Simulation summary

crystal; symmetry; functional; result; expt.
FeCu6GeSe8; F-43m; r²SCAN; "magnetisation 0.084 T; spin polarisation at Fermi level 7 %"; -
Hf3Sc13; Amm2; r²SCAN; "magnetisation 0.20 T; spin polarisation at Fermi level 6 %"; -
C11H8FeN4O7; P-1; r²SCAN+rVV10; magnetisation 0.13 T; -
AlMnFe2; I4/mmm; r²SCAN; "magnetisation 0.00 T; size of the spin polarisation at Fermi level 0.00 %"; AlMnFe2 (Fm-3m): saturation moment per atom 0.395 μB (magnetization)
C16H20CuMo6N6O22; P-1; r²SCAN+rVV10; magnetisation 0.016 T; -
Ca6PtP2; P-62m; r²SCAN+rVV10; "magnetisation 0.034 T; spin polarisation at Fermi level -58 %"; -
SnGa2Sc8; C2/m; r²SCAN; "magnetisation 0.17 T; spin polarisation at Fermi level 17 %"; -
Sn5InCo3; C2/m; r²SCAN; "magnetisation 0.12 T; spin polarisation at Fermi level 81 %"; -
CuPt3Ni12; P4/mmm; r²SCAN; "magnetisation 0.64 T; spin polarisation at Fermi level -75 %"; -
CsAg4Mn3Cl12; R32; r²SCAN+U+rVV10; "magnetisation 0.31 T; spin polarisation at Fermi level 100 %"; -
Sr3FeTiO7; I4mm; r²SCAN+U; "magnetisation 0.31 T; spin polarisation at Fermi level 100 %"; -